At the r2SCAN level, ZrFeAs₂ [P4/nmm, no. 129] shows a plasma energy of 3.91 eV, a root-mean-square Fermi velocity of 4.63 ×10⁵ m/s, a ρ0λ product of 16.8 ×10⁻¹⁶ Ω m², a lowest plasma frequency ωp of 1.50 eV, a largest principal plasma frequency of 4.67 eV and a product of bulk resistivity and mean free path (ρ0λ) along the optimal axis of 11.8 ×10⁻¹⁶ Ω m². According to PBEsol, RbNaZnO2 [I4mm] has a lowest Γ-point phonon frequency excluding acoustic modes (imaginary reported as negative) of -103.0 cm-1. At the HSE06 level, Ba₂CaSb₂ [Ibam, no. 72] shows a calculated minimum direct band gap of 1.16 eV, a calculated band-gap energy (incl. SOC) of 1.10 eV and a calculated minimum direct band gap with spin-orbit coupling of 1.10 eV. At the r²SCAN + spin-orbit coupling level, CrMnPd₄Ga₂ [P4/mmm, no. 123] shows an orbital moment μL of Pd for spins parallel to the c axis of 0.002 μ_B and an orbital magnetic moment of palladium with spins along the a axis of 0.003 μ_B. According to r2SCAN, Li₂Tl₂PuS₄ [C2/m, no. 12] has an opposite-spin valence band edge below the VBM of 0.29 eV and a spin splitting between the conduction band edges of 1.18 eV. According to r2SCAN, ScIn₆GaN₈ [P3m1, no. 156] has an atomic volume of 14.9 Å^3/atom. According to r2SCAN, Sr8Cu3In4N5 [Immm] has an atomic volume of 22.4 Å^3/atom. Measurements on it find a volume of 22.43 Å³/atom (diffraction). At the r2SCAN level, Mg2Cu2Au3 [Cmmm] shows an imaginary part of the interband dielectric function at 0.5 eV of 56, an imaginary part of the interband dielectric function at 0.75 eV of 29, an imaginary part of the interband dielectric function at 1 eV of 19, an imaginary part of the interband dielectric function at 1.25 eV of 21, an imaginary part of the interband dielectric function at 1.5 eV of 13 and an imaginary part of the interband dielectric function at 2 eV of 10.